We ran HSE06 on B replacing Si in Rh$_2$BaSi$_9$ (C2/c) (Wyckoff position 4e at (0, 0.75, 0.25)) and found that its transition level above valence band (0/-1) is 0.00 eV and its transition level below conduction band (0/-1) is 0.34 eV.
We ran r2SCAN+rVV10 on Zn$_2$NbTiZr$_8$Sb$_4$ (C2) and found that its mean energy of a set of vacancies is 2.05 eV.
When Hg$_2$Ag$_2$SiSe$_3$S$_2$ (C2) is calculated with G₀W₀@r2SCAN (with r2SCAN's spin-orbit coupling added), the calculated least direct gap by G0W0 with spin-orbit coupling is 1.36 eV and the calculated excess of the least direct gap over the band gap by G0W0 with spin-orbit coupling is 0.07 eV.
We ran PBEsol on a (11$\bar{2}$0) slab of ZnSe (R3m) (6.0 Å thick film) and found that its surface electron affinity is 3.6 eV. Experimentally, ZnSe (F-43m) has a surface electron affinity of 3.9 eV.
We ran r2SCAN on Pt$_6$SrNa$_2$CsB$_2$ (P6/mmm) and found that its energy of formation is -0.5 eV per atom.
We ran r2SCAN on Ga$_2$Ba$_3$N$_4$ (Pnna) (calculated at 600 K) and found that its cubic forces at classical thermal displacements percent of harmonic is 25, its four phonon percent of heat carrying phonons scattering is 11 and its tunnelling percent of conductivity is 39.
When tetragonal zircon VBiO$_4$ is calculated with r2SCAN+rVV10, the volume is 14 Å³ per atom. In experiments on it, the volume is 14.63 Å³/atom (diffraction).
When ZnPt$_3$Pd (P2$_1$/m) is calculated with r2SCAN, the mean interband ε2 from 800 to 2500 nm is 60.
When InTlF$_3$ (C2/m) is calculated with r2SCAN, the lattice constant a is 15.27 Å, the lattice constant b is 4.338 Å, the lattice constant c is 5.752 Å, the density is 6.753 g/cm³, the mean distance to the nearest neighbour is 2.228 Å and the β of the conventional cell is 103.8 °.
When a (110) slab of AuScBaS$_3$ (Cmcm) (7.6 Å thick film) is calculated with r2SCAN, the surface energy is 0.4 J/m².
We ran r2SCAN on TiIn$_2$CaO$_6$ (R3) and found that its quadrupole coupling size (Ti) is 9.40 MHz and its highest NQR line (Ti) is 2.01 MHz.
When Ga$_2$La$_3$ (C2/c) is calculated with r2SCAN, the log moment slope with log volume is 1.60 and the hydrostatic bulk modulus is 48.6 GPa.
When VGeO$_4$ (I$\bar{4}$) (-3% [001] uniaxial strain, lateral dimensions fixed) is calculated with PET-OMat-S (machine-learned potential) (remark: without LO-TO splitting), the top optical phonon is 872 cm⁻¹.
We ran r2SCAN on a (112) slab of Ga$_2$Rh$_4$FeY (P4/mmm) (2 Rh termination above YFeGa$_2$) and found that its outer atoms move out from slab middle (Rh) is -0.23 Å.
When C$_2$H$_3$N$_3$O$_4$SZn (P$\bar{1}$) is calculated with r2SCAN+rVV10, the calculated least direct gap is 5.06 eV.
We ran r2SCAN+U on CrO (Cccm) (calculated at 300 K) and found that its lattice thermal conductivity within one 100 nm grain (a) is 26 W/(m K), its lattice thermal conductivity within one 100 nm grain (b) is 27 W/(m K) and its lattice thermal conductivity within one 100 nm grain (c) is 21 W/(m K).